Crystal & Symmetry & Theory & Result & expt. \\
\hline
La$_5$Au$_2$ & No. 15 & r²SCAN & energy above hull 24 meV/atom; cohesive energy 4.30 eV/atom; states at Fermi level 1.03 per eV per atom; unenhanced Sommerfeld coefficient 17.01 mJ/(mol K²); density 7.82 g/cm³; formation energy with spin-orbit coupling -0.541 eV/atom & - \\
LaNiSi & No. 198 & r²SCAN & energy above hull 0.0 meV/atom; cohesive energy 5.18 eV/atom; states at Fermi level 0.88 per eV per atom; unenhanced Sommerfeld coefficient 6.21 mJ/(mol K²); density 6.21 g/cm³ & LaNiSi (I41md): Sommerfeld coefficient 8.88 mJ/(mol K²) (from the normal-state heat capacity, on a polycrystal) \\
Ta6MnFe & I4/mmm & r²SCAN & energy above hull 54 meV/atom; cohesive energy 6.96 eV/atom; states at Fermi level 0.55 per eV per atom; unenhanced Sommerfeld coefficient 10.32 mJ/(mol K²); density 15.32 g/cm³; formation energy with spin-orbit coupling -0.017 eV/atom & - \\
Ni$_3$Ir$_2$Pt$_2$ & No. 12 & r²SCAN & energy above hull 83 meV/atom; cohesive energy 5.65 eV/atom; states at Fermi level 1.13 per eV per atom; unenhanced Sommerfeld coefficient 18.62 mJ/(mol K²); density 17.09 g/cm³; formation energy with spin-orbit coupling -0.001 eV/atom & - \\
Ti$_8$Ge & No. 139 & PBEsol+DMFT & electronic heat capacity coefficient γ 36.765 mJ/(mol K²) & - \\
SrNi$_2$P & No. 166 & r²SCAN & energy above hull 134 meV/atom; cohesive energy 4.24 eV/atom; states at Fermi level 0.49 per eV per atom; unenhanced Sommerfeld coefficient 4.60 mJ/(mol K²); density 5.66 g/cm³ & - \\
indium(II) telluride (InTe) & No. 166 & r2SCAN+rVV10 & vibrational entropy (50 K) 20.6 J/(mol K); vibrational entropy (100 K) 43.6 J/(mol K); vibrational entropy (200 K) 74.2 J/(mol K); vibrational entropy (298 K) 93.4 J/(mol K); vibrational entropy (600 K) 127.8 J/(mol K); vibrational entropy (1000 K) 153.0 J/(mol K) & InTe (I4/mcm): standard entropy 102 J/(mol K) (298.15 K, adiabatic calorimetry) \\
V2SSe3 & Pmn21 & PBEsol+DMFT & electronic heat capacity coefficient γ 30.918 mJ/(mol K²) & - \\
PtCo$_3$Si$_2$ & No. 26 & PBEsol+DMFT & electronic heat capacity coefficient γ 26.370 mJ/(mol K²) & - \\
TaNi5 & P-62m & PBEsol+DMFT & electronic heat capacity coefficient γ 14.508 mJ/(mol K²) & - \\
RhPd$_2$Au & No. 166 & r²SCAN & energy above hull 86 meV/atom; cohesive energy 4.24 eV/atom; states at Fermi level 0.93 per eV per atom; unenhanced Sommerfeld coefficient 8.80 mJ/(mol K²); density 13.81 g/cm³; formation energy with spin-orbit coupling 0.024 eV/atom & - \\
CdCl2-type CdBr2 & R-3m & r2SCAN+rVV10 & vibrational entropy (50 K) 25.5 J/(mol K); vibrational entropy (100 K) 60.9 J/(mol K); vibrational entropy (200 K) 107.4 J/(mol K); vibrational entropy (298 K) 136.2 J/(mol K); vibrational entropy (600 K) 187.8 J/(mol K); vibrational entropy (1000 K) 225.9 J/(mol K) & standard entropy 134 J/(mol K) (298 K) \\